Calculated properties

| Formula | Symmetry | System | expt. | Functional | Remark | Result |
|---|---|---|---|---|---|---|
| Cs4TlPu3O12 | #12 | - | - | r2SCAN | - | conduction-band effective mass 3.10 m_e |
| ordered Ge0.3125Si0.6875 | #8 | N_Ge, crystallographic site 2a located at 0.53, 0, 0.61 | - | r2SCAN with HSE06 band edges | - | spectral width of the emission at T = 300 K (h⁺ capture, initial q = -1) 0.28 eV |
| Sr2Mn3Sb2O2 | #139 | - | - | r2SCAN | - | principal EFG component V_zz at the Sr site 1.64 ×10²¹ V/m²; Sr quadrupolar asymmetry parameter η_Q 0.22; magnitude of e²qQ/h at the Sr site 12.1 MHz; max. NQR freq. (Sr) 2.01 MHz; principal EFG component V_zz at the Sb site 1.34 ×10²¹ V/m²; Sb quadrupolar asymmetry parameter η_Q 0.54 |
| RbAuNpSe3 | #63 | - | - | r2SCAN+rVV10 | - | DOS effective mass m_d* of the conduction band 6.8 m_e; N_c at 300 K 4.4e+20 cm⁻³; energy separation to the next conduction band of the same spin 0.00 eV; effective hole mass 1.1 m_e; m_h* (DOS) 2.0 m_e; effective density of states in the valence band at 300 K 7e+19 cm⁻³ |
| YbMgNiH4 | #198 | electrons | - | r2SCAN + spin-orbit coupling | The undoped crystal's own electrons and holes change the coefficient by 10 μV/K or more up to 10¹⁸ per cm³ at 300 K, up to 10²⁰ at 600 K and up to 10²¹ at 900 K, and the second set's often at heavier doping and lower temperature too. Those values hang on the gap, and on giving electrons and holes the same relaxation time. r2SCAN usually makes a gap too narrow. HSE06 gives these bands a gap of 1.86 eV | (S²σ/τ)_max at T = 300 K 31 ×10¹⁰ W/(m K² s); (S²σ/τ)_max at T = 600 K 45 ×10¹⁰ W/(m K² s); (S²σ/τ)_max at T = 900 K 50 ×10¹⁰ W/(m K² s) |
| Sc2InGa2 | P4/mbm | - | - | r2SCAN | - | gallium 4s occupation number per atom 1.1; occupied Ga 4s band centre relative to E_F -6.78 eV; gallium 4p occupation number per atom 2.5; occupied Ga 4p band centre relative to E_F -2.74 eV |
| La2SnN | R-3m | on the lattice of Y2SnN | - | PBEsol | - | density of states within about 0.2 eV of the Fermi energy 0.647 states/eV per atom; ⟨v_F⟩ 4.082 10⁵ m/s; Drude plasma energy ħω_p averaged over directions 4.173 eV; in-plane Drude plasma frequency 4.553 eV; orientation-averaged ρλ product 13.04 10⁻¹⁶ Ω m²; bulk resistivity × MFP, basal plane 11.46 10⁻¹⁶ Ω m² |
| NiRh3Al4 | #123 | - | - | r2SCAN | - | 3d-projected local density of states at the Fermi level per eV per nickel atom 0.69; 4d-projected local density of states at the Fermi level per eV per rhodium atom 0.44; 3p-projected local density of states at the Fermi level per eV per aluminum atom 0.20 |
| Zn3CdBi2P2N8 | P1 | on the lattice of Zn3CdIn2P2N8 | - | PBEsol | - | min. optical phonon freq. at Γ (imag. as negative) 46.47 cm^-1 |
| La2Rh2Au | #127 | - | - | r2SCAN | - | average Bader volume of La 20.6 Å3; average Bader volume of Rh 21.7 Å3; average Bader volume of Au 26.8 Å3 |
| BaMnP2S8 | #147 | - | - | r2SCAN | - | calculated smallest valence-to-conduction band separation at the same k-point 0.69 eV |
| Ag2BeSnS4 | #82 | Sr_Ag, 2a site (0, 0, 0), most favorable growth conditions for the defect | - | r2SCAN with HSE06 band edges | further charges may be stable | defect formation energy at the valence band maximum (q = +1) 0.25 eV; defect formation energy at the valence band maximum (q = -1) 3.86 eV |
| LuPdGe | #44 | - | - | r2SCAN | - | N(E_F) 0.33 per eV per atom |
| Ag2ZnSnS4 | I-42m | Ag 3d5/2 core level | - | HSE06 | - | VBM-referenced binding energy (BE) 364.97 eV |
| normal spinel MgGa2O4 | - | - | - | HSE06 | - | calculated bandgap 5.15 eV |
| Ca3Mg7Ir4 | #12 | - | - | r2SCAN | - | Re(ε) at 633 nm -4.6; imaginary permittivity ε″ at 633 nm 19 |
| gamma-GaSe | #160 | holes | - | HSE06 + spin-orbit coupling | - | (S²σ/τ)_max at T = 300 K 5.2 ×10¹⁰ W/(m K² s); (S²σ/τ)_max at T = 600 K 13 ×10¹⁰ W/(m K² s); (S²σ/τ)_max at T = 900 K 23 ×10¹⁰ W/(m K² s) |
| BaPb2S3 | #71 | - | - | r2SCAN+rVV10 | - | d_NN(Pb–S) 2.96 Å; d_NN(Ba–S) 3.05 Å |
| orthorhombic MgSiN2 | #33 | (001) in-plane biaxial strain of +1.6%, no out-of-plane cell relaxation | unstrained MgSiN2 (wurtzite-type superstructure, orthorhombic, Pna21): band gap = 5.6 eV (powder, X-ray absorption and emission spectroscopy) | M06-SX | - | calculated bandgap 5.58 eV |
| TbBO3 | #40 | - | - | r2SCAN | - | DOS effective mass m_d* of the conduction band 0.54 m_e; N_c at 300 K 1e+19 cm⁻³; energy of the next conduction band above the lowest one 0.61 eV; effective hole mass 1.8 m_e; m_h* (DOS) 4.3 m_e; effective density of states in the valence band at 300 K 2.3e+20 cm⁻³ |
| Ni2RhSi2 | #12 | - | - | r2SCAN | - | imaginary part of the dielectric constant due to interband transitions at 0.5 eV 45; imaginary part of the dielectric constant due to interband transitions at 0.75 eV 34; imaginary part of the dielectric constant due to interband transitions at 1 eV 35; imaginary part of the dielectric constant due to interband transitions at 1.25 eV 25; imaginary part of the dielectric constant due to interband transitions at 1.5 eV 20; imaginary part of the dielectric constant due to interband transitions at 2 eV 18 |
| Zr2AuAg | #25 | - | - | r2SCAN | - | formation energy -0.27 eV per atom |
| VRu2Zn | #225 | - | - | r2SCAN | - | imaginary part of the dielectric constant due to interband transitions at 3 eV 29; imaginary part of the dielectric constant due to interband transitions at 5 eV 8.5 |
| Ba2SrLaO4 | #10 | - | - | r2SCAN | - | 450 nm reflectance 5 %; 550 nm reflectance 2 %; 633 nm reflectance 13 %; 650 nm reflectance 20 % |